| compound | space group | case | functional | result | measured |
|---|---|---|---|---|---|
| Lu4Ta2O11 | C2/m | - | PBE | calculated bandgap energy 3.4 eV | - |
| Lu2SbO3Br3 | C2/m, no. 12 | - | r²SCAN+D4 | average volume per atom 20 Å³/atom | - |
| CdCl2 | R-3m, no. 166 | - | PBE+D3(BJ) | average volume per atom 25 Å³/atom | volume = 24.94 Å³/atom (diffraction) |
| GaAlP2 | R3m, no. 160 | - | PBEsol | orientationally averaged effective hole mass (harmonic average) 0.262 m0 | - |
| LiSbSe2 | Fdd2, no. 43 | - | HSE06 | formation energy per atom -0.7 eV atom⁻¹ | - |
| ⅔ Br + ⅓ Cl on the Si face of 3C-SiC(111) at −2.5% strain | - | - | PBEsol | ΔE of the grafting reaction 0.173 eV per site | - |
| CaCoPt2Si2 | Cmmm, no. 65 | - | r2SCAN | average volume per atom 16 Å³/atom | - |
| WTiGe2Si2 | P4mm, no. 99 | - | PBEsol | formation energy per atom -0.3 eV atom⁻¹ | - |
| NaBeAs | P4/nmm | - | HSE06 | calculated smallest valence-to-conduction band separation at the same k-point 2.03 eV | - |
| KAl(CO3)2 | C2/c, no. 15 | - | r²SCAN+rVV10 | G 33 GPa; Young's modulus 88 GPa | - |
| LiGeI3 | R-3, no. 148 | - | optB86b-vdW | formation energy per atom -0.7 eV atom⁻¹ | - |
| LuMoC2 | Pnma | - | r2SCAN | mass density 9.92 g/cc; signed distance to the hull of all other phases (positive above) 30 meV per atom; atomization energy per atom 6.70 eV atom⁻¹; DOS(EF) 0.36 per eV per atom | - |
| ZnTe | F-43m, no. 216 | (110) slab, 8.7 Å thick film | PBE0@PBE | surface EA 2.9 eV | ZnTe (zincblende, F-43m): surface electron affinity = 3.53 eV (300 K) |
| Ga4Te7Cl2 | P2/m, no. 10 | - | r²SCAN+rVV10 | net spin moment 0.0 μB per atom | - |
| rock-salt HfN | Fm-3m | +2% biaxial strain in the (001) plane | SevenNet-0 (machine-learned potential) | frequency of the lowest Γ-point optical mode (negative values denote imaginary frequencies) 308.9 cm-1 | - |
| Rb2CuHgBr6 | C2/c, no. 15 | - | r²SCAN+rVV10 | mass density 4.78 g/cc; signed distance to the hull of all other phases (positive above) 42 meV per atom; atomization energy per atom 2.61 eV atom⁻¹ | - |
| TaVP | Pnma, no. 62 | - | r2SCAN | energy width of the hyperbolic regime 0.00 eV; chroma C* 4; CIELAB lightness 79; CIELAB a* 2; b* color value (+ yellow, − blue) 3; lowest of the three principal plasma energies 4.02 eV | - |
| Cs2Li3CrTe4 | P2_1/m, no. 11 | - | r2SCAN | mass density 4.27 g/cc; signed distance to the hull of all other phases (positive above) 70 meV per atom; atomization energy per atom 2.86 eV atom⁻¹ | - |
| MoAlB MAB phase | Cmcm, no. 63 | - | r²SCAN+rVV10 | average volume per atom 12 Å³/atom | volume = 11.61 Å³/atom (diffraction) |
| α-LiNH2 | - | - | HSE06 | calculated bandgap energy 4.9 eV | - |
| RbBC4N4 | I4_1/a, no. 88 | - | r2SCAN | mass density 1.80 g/cc; signed distance to the hull of all other phases (positive above) 393 meV per atom; atomization energy per atom 5.69 eV atom⁻¹ | density = 1.764 g/cm³ (tetragonal, calculated from X-ray cell) |
| hexagonal Laves phase LuOs2 | - | - | LDA | net spin moment 0.0 μB per atom | - |
| Li4MoO5 | P-1, no. 2 | - | a learned potential, quasi-harmonic to first order, on a structure that the potential relaxed and DFT didn't | orientationally averaged coefficient of linear thermal expansion α at 300 K from a machine-learned interatomic potential 23.7 ×10⁻⁶ K⁻¹; average Grüneisen parameter at 300 K from a machine-learning potential 1.63; constant-volume temperature derivative of pressure at 300 K from a machine-learned force field 5.68 MPa/K | - |
| ScInN2 | P4/nmm, no. 129 | - | PBEsol | elastic Debye temperature θD 624.8 K | - |